r2SCAN meta-GGA predicts that NiTi4Sb2 in I4/mcm has a hull distance of 41 meV atom⁻¹, an E_coh of 4.59 eV atom⁻¹, a total DOS at the Fermi energy of 0.51 per eV per atom, a bare linear specific-heat coefficient γ_b of 8.40 mJ/(mol K²), a volumetric mass density of 6.33 g/cm^3 and a formation energy per atom including spin-orbit coupling of -0.520 eV atom⁻¹.
r2SCAN meta-GGA gives Ru6Gd4O19 in I23 an entropy of lattice vibrations at 50 K of 49 J/(mol K), an entropy of lattice vibrations at 100 K of 154 J/(mol K), an entropy of lattice vibrations at 200 K of 380 J/(mol K), an entropy of lattice vibrations at 298 K of 577 J/(mol K), an entropy of lattice vibrations at 600 K of 1012 J/(mol K) and an entropy of lattice vibrations at 1000 K of 1363 J/(mol K).
r2SCAN+rVV10 predicts that LaYTe3 in Cmcm has a heat capacity at constant volume (50 K) of 65.5 J/(mol K), a heat capacity at constant volume (100 K) of 102.5 J/(mol K), a heat capacity at constant volume (200 K) of 118.5 J/(mol K), a heat capacity at constant volume (298 K) of 121.5 J/(mol K), a heat capacity at constant volume (600 K) of 124.0 J/(mol K) and a heat capacity at constant volume (1000 K) of 124.5 J/(mol K).
r2SCAN meta-GGA gives AlAu4Sr2Ge3 in P-4m2 a hull distance of 16 meV atom⁻¹, an E_coh of 3.82 eV atom⁻¹, a total DOS at the Fermi energy of 0.36 per eV per atom, a bare linear specific-heat coefficient γ_b of 8.6 mJ/(mol K²), a volumetric mass density of 9.42 g/cm^3 and a formation energy per atom including spin-orbit coupling of -0.587 eV atom⁻¹.
PBEsol+DMFT predicts that MoVSe3Te in Imm2 has a Sommerfeld coefficient γ of 18.684 mJ/(mol K²).
r2SCAN meta-GGA predicts that RuYLa2 in Cmcm has a hull distance of 89 meV atom⁻¹, an E_coh of 4.76 eV atom⁻¹, a total DOS at the Fermi energy of 0.73 per eV per atom, a bare linear specific-heat coefficient γ_b of 6.92 mJ/(mol K²) and a volumetric mass density of 6.56 g/cm^3.
r2SCAN, quasi-harmonic to first order, at constant pressure, with the electrons' part, if any gives Au3Dy3Sb4 in I-43d a C_p(300 K) from r2SCAN of 250 J/(mol K).
PBEsol+DMFT gives a (100) slab of IrRuBaGe2 in I-4m2 (film 12.8 angstroms in thickness) a Sommerfeld coefficient γ of 6.195 mJ/(mol K²).
PBEsol+DMFT gives Ga3Al3Zn2Fe in P-62m a Sommerfeld coefficient γ of 9.423 mJ/(mol K²).
r2SCAN meta-GGA gives Zn5Y4Si6 in Cmc21 a hull distance of 41 meV atom⁻¹, an E_coh of 4.01 eV atom⁻¹, a total DOS at the Fermi energy of 0.09 per eV per atom, a bare linear specific-heat coefficient γ_b of 3.0 mJ/(mol K²) and a volumetric mass density of 4.92 g/cm^3.
r2SCAN+rVV10, quasi-harmonic to first order, at constant pressure, with the electrons' part, if any gives ordered In0.2Al0.8N in P21 a C_p(300 K) from r2SCAN of 32.0 J/(mol K).
PBEsol+DMFT gives spinel Ti2MgO4 (biaxially strained by -1.2% in the (111) plane) a Sommerfeld coefficient γ of 20.076 mJ/(mol K²).
PBEsol+DMFT predicts that VNi5 in Cmmm has a Sommerfeld coefficient γ of 19.302 mJ/(mol K²).
r2SCAN meta-GGA predicts that IrMg4Y9 in P63/mmc has a hull distance of 0.0 meV atom⁻¹, an E_coh of 3.90 eV atom⁻¹, a total DOS at the Fermi energy of 0.75 per eV per atom, a bare linear specific-heat coefficient γ_b of 24.8 mJ/(mol K²), a volumetric mass density of 4.50 g/cm^3 and a formation energy per atom including spin-orbit coupling of -0.253 eV atom⁻¹.
PBEsol+DMFT predicts that a (10-10) slab of MoY6Sb2 in P-62m (film 14.0 angstroms in thickness) has a Sommerfeld coefficient γ of 16.830 mJ/(mol K²).
r2SCAN meta-GGA predicts that ZnPt3Ba2 in Pmm2 has a hull distance of 80 meV atom⁻¹, an E_coh of 4.53 eV atom⁻¹, a total DOS at the Fermi energy of 0.40 per eV per atom, a bare linear specific-heat coefficient γ_b of 5.70 mJ/(mol K²), a volumetric mass density of 9.83 g/cm^3 and a formation energy per atom including spin-orbit coupling of -0.725 eV atom⁻¹.
r2SCAN+rVV10 gives Bi4Pt3RhSr2 in P-4m2 a hull distance of 72 meV atom⁻¹, an E_coh of 4.38 eV atom⁻¹, a total DOS at the Fermi energy of 0.58 per eV per atom, a bare linear specific-heat coefficient γ_b of 13.6 mJ/(mol K²), a volumetric mass density of 11.31 g/cm^3 and a formation energy per atom including spin-orbit coupling of -0.475 eV atom⁻¹.
r2SCAN+rVV10 predicts that Mo3TlSe3 in P63/m has a hull distance of 0.0 meV atom⁻¹, an E_coh of 4.64 eV atom⁻¹, a total DOS at the Fermi energy of 0.016 per eV per atom, a bare linear specific-heat coefficient γ_b of 0.28 mJ/(mol K²), a volumetric mass density of 7.73 g/cm^3 and a formation energy per atom including spin-orbit coupling of -0.545 eV atom⁻¹. In the lab, it shows a Sommerfeld coefficient of 0.91 mJ/(mol K²) for Tl2Mo6Se6 (with about 6% of the Tl missing, from 1.3 to 10 K, by relaxation calorimetry, on a single crystal).
r2SCAN+U predicts that RuCu2Ba3O9 in C2/m has a hull distance of 77 meV atom⁻¹, a total DOS at the Fermi energy of 0.38 per eV per atom, a bare linear specific-heat coefficient γ_b of 13.5 mJ/(mol K²) and a volumetric mass density of 6.64 g/cm^3.
r2SCAN meta-GGA predicts that Cu4RuSc in F-43m has a hull distance of 86 meV atom⁻¹, an E_coh of 4.42 eV atom⁻¹, a total DOS at the Fermi energy of 0.62 per eV per atom, a bare linear specific-heat coefficient γ_b of 8.70 mJ/(mol K²) and a volumetric mass density of 8.42 g/cm^3.
DFT-LDA gives NaCl-type sodium bromide (NaBr) a direction-averaged CLTE at 300 K of 34.06 ppm/K, a macroscopic Grüneisen parameter at 300 K of 1.649, a C_p at 300 K of 50.78 J/(mol K) and an absolute entropy at 298.15 K of 82.36 J/(mol K). Measurements on it find a linear thermal expansion coefficient of 42 10⁻⁶/K (300 K), a Grüneisen parameter of 1.72, a heat capacity of 51.38 J/(mol K) (298 K) and a standard entropy of 86.82 J/(mol K) (B1, 298 K).
PBEsol+DMFT gives a (010) slab of WTi2ZrN2 in Amm2 (film 3.5 angstroms in thickness) a Sommerfeld coefficient γ of 15.156 mJ/(mol K²).
r2SCAN meta-GGA predicts that Sn4Ir4Sr3 in I-43m has a heat capacity at constant volume (50 K) of 122 J/(mol K), a heat capacity at constant volume (100 K) of 210 J/(mol K), a heat capacity at constant volume (200 K) of 255 J/(mol K), a heat capacity at constant volume (298 K) of 265 J/(mol K), a heat capacity at constant volume (600 K) of 272 J/(mol K) and a heat capacity at constant volume (1000 K) of 274 J/(mol K).
r2SCAN meta-GGA predicts that FeCaSi in P4/nmm has a hull distance of 50 meV atom⁻¹, an E_coh of 4.17 eV atom⁻¹, a total DOS at the Fermi energy of 0.09 per eV per atom, a bare linear specific-heat coefficient γ_b of 0.66 mJ/(mol K²) and a volumetric mass density of 3.57 g/cm^3.
r2SCAN meta-GGA gives PbZr3O8 in I-42m an entropy of lattice vibrations at 50 K of 18 J/(mol K), an entropy of lattice vibrations at 100 K of 64 J/(mol K), an entropy of lattice vibrations at 200 K of 161 J/(mol K), an entropy of lattice vibrations at 298 K of 244 J/(mol K), an entropy of lattice vibrations at 600 K of 425 J/(mol K) and an entropy of lattice vibrations at 1000 K of 571 J/(mol K).
r2SCAN meta-GGA predicts that RhRuSrSi2 in I-4m2 has a hull distance of 0.0 meV atom⁻¹, an E_coh of 5.45 eV atom⁻¹, a total DOS at the Fermi energy of 0.40 per eV per atom, a bare linear specific-heat coefficient γ_b of 4.70 mJ/(mol K²) and a volumetric mass density of 6.37 g/cm^3.
PBEsol+DMFT gives a film with its surfaces parallel to the (100) planes of SnPd2Ti (thickness ≈ 8 Å, indexed as {110} in the underlying tetragonal cell, Pt substituted for the outermost Pd) a Sommerfeld coefficient γ of 11.396 mJ/(mol K²).
r2SCAN meta-GGA predicts that NiTi2B2 in P4/mbm has a hull distance of 58 meV atom⁻¹, an E_coh of 6.05 eV atom⁻¹, a total DOS at the Fermi energy of 0.55 per eV per atom, a bare linear specific-heat coefficient γ_b of 6.55 mJ/(mol K²) and a volumetric mass density of 5.65 g/cm^3.
DFT (PBEsol) predicts that Sc2O2Se in P-3m1 has a lowest ω_opt(Γ) (< 0 if imaginary) of 149.5 cm^-1, a direction-averaged CLTE at 300 K of 9.489 ppm/K, an α_⊥c(300 K) of 9.292 ppm/K, a c-axis coefficient of thermal expansion (CTE) at 300 K of 9.883 ppm/K, a macroscopic Grüneisen parameter at 300 K of 1.606 and a C_p at 300 K of 104.50 J/(mol K).
r2SCAN meta-GGA predicts that Ni14VSb in P4/mmm has a hull distance of 54 meV atom⁻¹, an E_coh of 4.56 eV atom⁻¹, a total DOS at the Fermi energy of 1.19 per eV per atom, a bare linear specific-heat coefficient γ_b of 44.8 mJ/(mol K²), a volumetric mass density of 9.26 g/cm^3 and a formation energy per atom including spin-orbit coupling of -0.033 eV atom⁻¹.
r2SCAN meta-GGA gives W3Ta4 in I4/mmm a hull distance of 20 meV atom⁻¹, an E_coh of 8.04 eV atom⁻¹, a total DOS at the Fermi energy of 0.82 per eV per atom, a bare linear specific-heat coefficient γ_b of 13.44 mJ/(mol K²), a volumetric mass density of 17.78 g/cm^3 and a formation energy per atom including spin-orbit coupling of -0.072 eV atom⁻¹.
r2SCAN meta-GGA predicts that Ir5Rh2La12 in C2/m has a hull distance of 67 meV atom⁻¹, an E_coh of 5.57 eV atom⁻¹, a total DOS at the Fermi energy of 0.78 per eV per atom, a bare linear specific-heat coefficient γ_b of 35.0 mJ/(mol K²), a volumetric mass density of 8.09 g/cm^3 and a formation energy per atom including spin-orbit coupling of -0.622 eV atom⁻¹.